Measurements on WN (P-6m2) find a bulk modulus of 383 GPa. According to GGA-PBE, WC-type tungsten mononitride has a bulk modulus B<sub>0</sub> of 375 GPa.